Ni4P2U (P42/mnm) was studied in DFT (r2SCAN), where its V/N equals 13 Å³ per atom.

Within r2SCANh, Ag2CdSe3SiTe (P1) is found to have a V/N of 27 Å³ per atom.

Within HISS+SOC, Al5Rh2Ta (I4/mmm) (at 6 GPa) is found to have a V/N of 14 Å³ per atom.

Cd4Te5Zn (I-4m2) was studied in Stillinger-Weber (force field), where its V/N equals 33 Å³ per atom.

IrScSi (P-62m) was studied in DFT (r2SCAN), where its V/N equals 16 Å³ per atom.

PaBN (Cmcm) was studied in DFT (r2SCAN), where its V/N equals 12 Å³ per atom.

Within hybrid DFT (HSE06), O8Sr3Ta2 (C2/c) is found to have a V/N of 15 Å³ per atom.

Nb (Im-3m) was studied in EAM (force field), where its V/N equals 18 Å³ per atom. Measurements on Nb (Im-3m) find a volume of 18.56 Å³/atom (diffraction).

Within PET-OMat-S (machine-learned potential), beryllium telluride (BeTe) (P42/mnm) (at 2 GPa) is found to have a V/N of 23 Å³ per atom.

Gd2IrO5 (C2/m) was studied in DFT (r2SCAN), where its V/N equals 14 Å³ per atom.

Within DFT-PBEsol, Co5IrTi6 (Immm) (-2% uniaxial strain along [010]) is found to have a V/N of 13 Å³ per atom.

BiCuO2 (P21/m) (-0.75% biaxial strain in the (001) plane) was studied in PET-OMAD-S (machine-learned potential), where its V/N equals 16 Å³ per atom.

Within DFT (r2SCAN), Fe5Ge (Cmmm) is found to have a V/N of 12 Å³ per atom.

CGaTaV (P-3m1) was studied in DFT (r2SCAN), where its V/N equals 13 Å³ per atom.

Within DFT (r2SCAN), CoSc4Zn (C2/c) is found to have a V/N of 20 Å³ per atom.

LiMg22Y6 (R3m) was studied in DFT (r2SCAN), where its V/N equals 25 Å³ per atom.

mercury gallium selenide (HgGa2Se4) (P-42m) was studied in DFT-PBEsol, where its V/N equals 25 Å³ per atom.

Within DFT-PBEsol, Cd4HgSe3Te2 (Cm) (-1.5% biaxial strain in the (100) plane) is found to have a V/N of 30 Å³ per atom.

CoNi2Te3 (P21/m) was studied in r2SCAN+rVV10, where its V/N equals 21 Å³ per atom.

Within DFT (r2SCAN), HNb2 (C2/m) is found to have a V/N of 13 Å³ per atom.

Bi4SSeTe4 (R3m) (-2% uniaxial strain along [11-20]) was studied in r2SCAN+rVV10, where its V/N equals 32 Å³ per atom.

Within r2SCAN+rVV10, Cl10ORe2Tl3 (I4/mmm) is found to have a V/N of 26 Å³ per atom.

Hf2In2N (R-3m) was studied in DFT (r2SCAN), where its V/N equals 19 Å³ per atom.

IrPaSi (F-43m) was studied in DFT (r2SCAN), where its V/N equals 21 Å³ per atom.